First-principles data

According to r2SCAN+U, PaFeKO5 in C2/c has a volume of 16.7 Å³ per atom. According to DFT (PBEsol), GaAl2BAs4 in Pmm2 has a volume of 20.4 Å³ per atom. At the DFT (r2SCAN) level, PdLaBa2O6 in Fm-3m shows a volume of 15.7 Å³ per atom. According to DFT (r2SCAN), IrRuMoO6 in P-3m1 (at 6 GPa) has a volume of 9.6 Å³ per atom. At the DFT (r2SCAN) level, DyAsTe in Pnma shows a volume of 25.2 Å³ per atom. As measured, DyAsTe (Pnma) has a volume of 24.71 Å³/atom (153 K, diffraction). According to hybrid DFT (HSE06), SnNiLaN in P4/nmm has a volume of 18.0 Å³ per atom. At the SevenNet-l3i5 (machine-learned potential) level, V3NbY4Si4 in I-42m shows a volume of 19.9 Å³ per atom. At the r2SCAN+U level, orthorhombic Mn2GdO5 shows a volume of 11.2 Å³ per atom. In the lab, Mn2GdO5 (Pbam) shows a volume of 11.14 Å³/atom (diffraction). According to DFT (r2SCAN), Mn2Ge in P-3m1 has a volume of 14.8 Å³ per atom. At the r2SCAN+D4 level, SiTe in P-3m1 shows a volume of 33.8 Å³ per atom. According to DFT (r2SCAN), α-Gd2NCl3 has a volume of 22.5 Å³ per atom. According to DFT (r2SCAN), AgSi15C16 in I-43m has a volume of 10.6 Å³ per atom.